Q: What does HSE06 give for neutral Se on the Pb site (site 2 of 2) in Pb6SSe3Te2 [C2/m, monoclinic] (36-site supercell, all Δμ = 0 relative to the elemental phases) (remark: doubtful)?
A: The formation energy E_f is 1.75 eV.

Task: estimate the r²SCAN+rVV10 result for CuCdGaS3 [Cm, monoclinic].
Answer: crystallographic density Dx 4.64 g/cm^3, energy relative to the most stable decomposition products 27 meV/atom and E_coh per atom 3.66 eV per atom

Task: estimate the r²SCAN+rVV10 result for thallium bismuth telluride [R-3m, rhombohedral].
Answer: one-dimensional r.m.s. amplitude of vibration of thallium atoms at 298 K 0.152 Å, one-dimensional r.m.s. amplitude of vibration of bismuth atoms at 298 K 0.120 Å and one-dimensional r.m.s. amplitude of vibration of tellurium atoms at 298 K 0.106 Å

Q: What does r2SCAN give for CaGeF [R-3m, rhombohedral] (at T = 300 K)?
A: The median mean free path of heat carriers is 20 nm, the median heat-carrier speed is 2.8 km/s and the median lifetime of heat-carrying phonons is 6.3 ps.

Q: What does r2SCAN give for La2GaSi [P21/m, monoclinic]?
A: The shortest Ga–Si distance is 2.57 Å and the shortest La–Si distance is 3.19 Å.

Q: What does HSE12 give for cubic perovskite barium bismuthate (P = 6 GPa) (remark: doubtful: the cells may differ in a second way, such as a distortion that only some of them made, so their differences needn't come from the stated change)?
A: The average DOS within approximately ±0.4 eV of the Fermi level is 0.109 states/eV per atom.

Q: What does MACE-MPA-0 (machine-learned potential) give for ZrNi2Si2 [I4/mmm, tetragonal]?
A: The V/N is 13.8 Å³/atom.
As measured, it has a volume of 13.61 Å³/atom (diffraction).

Task: estimate the r2SCAN result for NbV4In [F-43m, cubic].
Answer: CIELAB lightness L* 81, a* (CIELAB colour) 0.00, color parameter b* 4 and CIELAB chroma C* 4

Task: estimate the r2SCAN result for ordered FeSb1.5As0.5 [Pm, monoclinic].
Answer: magnetic moment 0.15 μ_B/atom

Task: estimate the r²SCAN+rVV10 result for C7H15NaO7Te [P21, monoclinic].
Answer: hole effective mass along the b axis 1.8 m_e and effective hole mass parallel to a 9.0 m_e

Q: What does r2SCAN give for KCrHfS4 [Pm, monoclinic]?
A: The E_coh with spin-orbit coupling is 4.70 eV per atom.

Q: What does r²SCAN+rVV10 give for AuAsTe [Ima2, orthorhombic]?
A: The C_abs/V of a small sphere in water (400–700 nm) is 13 μm²/μm³ and the C_abs/V of a small sphere in water (700–1350 nm) is 3.9 μm²/μm³.

Q: What does r2SCAN give for CaAuF6 [P-1, triclinic]?
A: The energy separation to the next valence band of the same spin is 1.03 eV.

Task: estimate the PBEsol result for RuO2 [P42/mnm].
Answer: V/N 10.3 Å³/atom
As measured, it has a volume of 10.46 Å³/atom (diffraction).

Task: estimate the r²SCAN+rVV10 result for CeNdBr5 [P21/m, monoclinic].
Answer: valence band effective density of states Nv at 300 K 3.7e+20 cm⁻³, energy separation to the next valence band of the same spin 0.00 eV and depth of the opposite-spin valence-band top below the VBM 2.97 eV

Task: estimate the r2SCAN result for the (001) face of CoPd7 [I4/mmm, tetragonal] (terminated by 2 Pd, with 2 Pd and CoPd beneath and, on the other side, terminated by 2 Pd, with CoPd beneath).
Answer: surface energy averaged over both terminations 1.62 J/m2 and mean direction-averaged surface stress (tensile positive) 1.7 N/m

Task: estimate the r2SCAN result for LaRuH5 [P21/m, monoclinic].
Answer: real dielectric function ε1(633 nm) 6.9 and imaginary permittivity ε″ at 633 nm 4.6

Task: estimate the r2SCAN result for Cu5InP [P4/mmm, tetragonal] (remark: metallic, and in good metals electrons carry most of the heat).
Answer: electronic thermal conductivity from the Wiedemann–Franz law at 300 K 72 W m-1 K-1, Pugh's ratio B/G 2.75, vl 4.85 km/s, shear sound velocity 2.40 km/s, Debye sound velocity vD 2.70 km/s, Debye temperature 336 K and minimum lattice thermal conductivity 0.94 W m-1 K-1

Q: What does r2SCAN give for the (011) surface of HgSiSF6 [P-1]?
A: The surface formation energy is 0.13 J/m2.

Task: estimate the r2SCAN result for Ca3GeO4Cl2 [Pnma].
Answer: electron band mass 0.47 m_e

Q: What does r2SCAN give for Ca2Cu3In [Fmmm, orthorhombic]?
A: The CIELAB lightness L* is 84, the a* (CIELAB colour) is -1, the color parameter b* is 5 and the CIELAB chroma C* is 5.

Task: estimate the MGGAC result for ordered Hf1.5Ti1.5Au [Pmma, orthorhombic] (superlattice period 2 + 2).
Answer: calculated bandgap energy 0.00 eV

Q: What does r2SCAN give for Zn2Ga2Al3 [P-1, triclinic]?
A: The V/N is 17.0 Å³/atom.

Task: estimate the r²SCAN with HSE06's shift result for amorphous Al55Hf45 oxynitride with 24% N (remark: a learned potential made the glass).
Answer: calculated optical band gap (Tauc) 4.117 eV and refractive index at 633 nm 2.044